Reported measurements

CsMnH4Cl3O2 (Pcca, Z = 4, 293 K, diffraction) by measurement -> volume of the unit cell 749.8 Å³
KFe3(SO4)2(OH)6 (jarosite, R-3m, hexagonal axes, 78 atoms per cell) by measurement -> volume of the unit cell 797.8 Å³
Mg2Al4Si5O18 (Cccm, Z = 4, diffraction) by measurement -> volume of the unit cell 1550 Å³
ThH10N4O17 (Fdd2, Z = 8, diffraction) by measurement -> volume of the unit cell 2704 Å³
Zr2Te4Cl2O11 (P-1, 38 atoms per cell, 100 K, diffraction) by measurement -> volume of the unit cell 644.3 Å³
SiO2 (high quartz, P6222, 9 atoms per cell, high-temperature form) by measurement -> volume of the unit cell 118.1 Å³
C5H7O3N3 (P21/c, 72 atoms per cell, 120 K, diffraction) by measurement -> volume of the unit cell 684.5 Å³
NiTe (NiAs type (B8), P63/mmc, Z = 2) by measurement -> volume of the unit cell 72.93 Å³
PrCo2As2 (I4/mmm, 10 atoms per cell, 295 K, powder X-ray diffraction) by measurement -> volume of the unit cell 164.1 Å³
CaAl2Si2 (trigonal CaAl2Si2-type, P-3m1, 5 atoms per cell, 298 K, single crystal X-ray diffraction) by measurement -> volume of the unit cell 105.7 Å³
VPd2 (Immm, Z = 2, diffraction) by measurement -> volume of the unit cell 85.1 Å³
Mn7SiO12 (braunite, I41/acd, 160 atoms per cell, X-ray diffraction) by measurement -> volume of the unit cell 1655 Å³